Simulation summary

KGe3As3 (space group Pnma), for T = 300 K
functional: r2SCAN+rVV10
frequency at 50% cumulative lattice thermal conductivity for 100 nm grains: 55 cm⁻¹
frequency at 90% cumulative lattice thermal conductivity for 100 nm grains: 119 cm⁻¹

Al3Ni20B6 (space group Fm-3m)
functional: r²SCAN
ε_1 at 633 nm: -4.5
optical dielectric constant (imaginary part, 633 nm): 18

W3CrTa4N4 (space group I4mm), +3% isotropic strain within the (001) plane
functional: r²SCAN
cell length a: 4.458 angstrom
cell length c: 15.18 angstrom
ρ_calc: 15.23 g/cc
mean NN distance: 2.160 angstrom
minimum first-shell distance around Cr: 2.062 angstrom
maximum first-shell Cr–neighbour separation r_max: 2.062 angstrom

gallium sesquiselenide (Ga2Se3) (space group I4_1md)
functional: r2SCAN and r2SCAN+rVV10
remark: signs depend on the cell's orientation
electronic term of the EO tensor element r33: -1.39 pm/V
electronic term of the EO tensor element r13: 0.40 pm/V
electronic term of the EO tensor element r51: 0.43 pm/V

ZrNiGe2 (space group P4/nmm)
functional: LDA
N(E) within ~0.2 eV of E_F: 0.621 states/eV per atom

GaPt2LaSi (space group P4/nmm)
functional: r²SCAN
worst-axis ρ_0λ: 37.4 ×10⁻¹⁶ Ω m²

yttrium monosilicide (001)/scandium oxide (110)
functional: r2SCAN+rVV10
shortest nearest-neighbour distance across the interface: 2.21 angstrom
dipole potential step across the interface: 1.01 eV

MgHg2Te3 (space group Cmc21)
functional: r2SCAN+rVV10
effective mass of electrons along the crystallographic c axis: 0.082 m_e
electron effective mass along b: 0.089 m_e
effective electron mass in the a direction: 0.091 m_e

Ru3V (space group P6_3/mmc), (0001) face, 6.3 Å slab
functional: HISS
remark: doubtful: it includes the strain energy of another functional's geometry
surface energy per unit area: 2.53 J/m2

Al2Rh13 (space group P-1)
functional: r²SCAN
V/N: 13.7 Å³/atom

BiCdMg6 (space group P-6m2)
functional: PBEsol
net magnetic moment μ: 0.00 μB per atom

AgK2I3 (space group Pnma)
functional: r2SCAN+rVV10
elastic stiffness constant C11: 21.6 GPa
elastic stiffness constant C12: 13.2 GPa
elastic stiffness constant C13: 12.5 GPa
elastic stiffness constant C22: 25.7 GPa
elastic stiffness constant C23: 10.6 GPa
elastic stiffness constant C33: 25.0 GPa

M'-YTaO4 (space group P2/c), on the r2SCAN structure
functional: r2SCAN with independent particles and HSE06's gap, where absorption reaches 1 per μm
remark: by direct transitions alone, 0.42 eV above the indirect gap
calculated optical (excitonic) gap: 6.13 eV
lab value: optical gap = 5.1 eV (at an unstated temperature, from absorption and luminescence, on a powder)

half-Heusler MgNiSb (space group F-43m), (110) surface, no spin
functional: r²SCAN
WF: 4.26 eV

Ag2Hg2SiSe3S2 (space group P21)
functional: r²SCAN
shear modulus: 13 GPa
Young's modulus (Y): 37 GPa

RhIrLa2Mg4 (space group Amm2)
functional: PBEsol
formation energy: -0.42 eV per atom

SnBe2SiAs4 (space group I-4), Al replacing Si
functional: r2SCAN with HSE06 band edges
(0/-) charge transition level above the VBM: 0.03 eV
(0/-) charge transition level below the CBM: 1.28 eV

ordered ZnS0.8Te0.2 (space group I-4)
functional: Stillinger-Weber (force field)
V/N: 21.6 Å³/atom

Sb2Si2Te5 (space group P-3m1)
functional: Meep, on r2SCAN+D4 with the gap of HSE06
extinction ratio of the wire grid at 193 nm: 13.9 dB
WGP transmittance at 193 nm: 25 %

Rb5AtCl4 (space group C2/m)
functional: r2SCAN+rVV10
energy separation between the two highest valence bands: 0.43 eV

hexagonal lanthanum sesquioxide (space group P-3m1), Ge–N defect pair (Ge_La–N_O)
functional: r²SCAN
remark: Ge_La–N_O(+6) may not be converged; the host may rearrange around N_O(+5); N_O(+5) may not be converged
binding energy E_b for Ge_La^+ + N_O^5+ → (Ge_La-N_O)^6+ (isolated defects minus complex): 0.60 eV

NpFeRh2 (space group P4/mmm)
functional: r²SCAN
DOS at E_F with SOC: 0.94 per eV per atom

Sc3FeAl3Si2 (space group P-62m)
functional: r²SCAN
net magnetic moment μ: 0.00 μB per atom

PbLiRbCl6 (space group P312), (11-20) face, 13.2 Å slab
functional: r²SCAN
E_vac − E_CBM: 6.39 eV